Computed values

cubic diamond (carbon), Be(C)–Sn(C) complex by HSE06 → binding energy (positive if they attract) (Fermi level at the valence band's top) 6.06 eV, binding energy (positive if they attract) (Fermi level at mid-gap) 3.70 eV, binding energy (positive if they attract) (Fermi level at the conduction band's bottom) -1.15 eV, binding energy (positive if they attract) (between neutral defects) 5.70 eV
BaSb2Se4 in P21/c, interstitial Se by r2SCAN+rVV10 with HSE06 band edges (remark: further charges may be stable) → zero phonon line (hole capture at charge -2) 0.85 eV, relaxation energy (hole capture at charge -2) 0.54 eV, mean phonon energy (hole capture at charge -2) 9 meV, lower bound on the Huang Rhys factor (hole capture at charge -2) 61.7, classical barrier to nonradiative capture (hole capture at charge -2) 0.05 eV
SbScSeSTe in Cm by r2SCAN+D3(BJ) → hole mass (harmonic mean over directions) 0.463 m_e, highest zone-centre vibration of the computed cell 286.9 cm⁻¹, energy of mixing from SbScSe2Te and SbScS2Te in the Cm structure 12.17 meV/atom
RbLiSeO4 in F-43m, on the lattice of CsLiSeO4 by HSE06+BSE → binding energy of the lowest direct exciton 2.606 eV, energy of the lowest bright exciton 4.888 eV, refractive index at 589 nm with excitons 1.585
LaPdAl3 in I-4m2 by r²SCAN → quadrupole coupling size (Pd) 52.7 MHz, highest NQR line (Pd) 15.8 MHz
RbYbO₂ in R3̄m, 300 K by r²SCAN → median speed (heat carriers along the best direction) 1.8 km/s, median lifetime (heat carriers along the best direction) 9.7 ps
Cs₂RbIF₆ in P1̄ by r²SCAN → electron mass (at 9° from a) 1.7 m_e, electron mass (at 11° from b) 4.1 m_e, electron mass (at 7° from the normal to the ab plane) 5.3 m_e
Zr₄C₂PSe in P6̄m2, cell parameters taken from Ti₄C₂PSe by HSE06 → elastic constant C33 652.9 GPa, elastic constant C44 311.3 GPa, Poisson's ratio (Hill average) 0.295, longitudinal speed of sound in a polycrystal 9.003 km/s, transverse speed of sound in a polycrystal 4.857 km/s, elastic Debye temperature 691.3 K
Ti2N in Cmcm by MACE-MPA-0 (machine-learned potential) → shear modulus (Hill average) 85.18 GPa, Young's modulus (Hill average) 220.3 GPa, Poisson's ratio (Hill average) 0.293, longitudinal speed of sound in a polycrystal 7.694 km/s, transverse speed of sound in a polycrystal 4.162 km/s, elastic Debye temperature 598.2 K
C₃H₃BrN₂ in P2₁/c by r2SCAN+rVV10 → volume 12.2 Å³/atom; vs expt.: volume = 12.94 Å³/atom (200 K, diffraction)
Ge₂SbO₆ in P3̄1m, (0001) facet by r2SCAN+rVV10 → surface energy 0.50 J/m2
CaMnZnP2 in P2/m, (102) surface by r²SCAN → surface energy 0.67 J/m2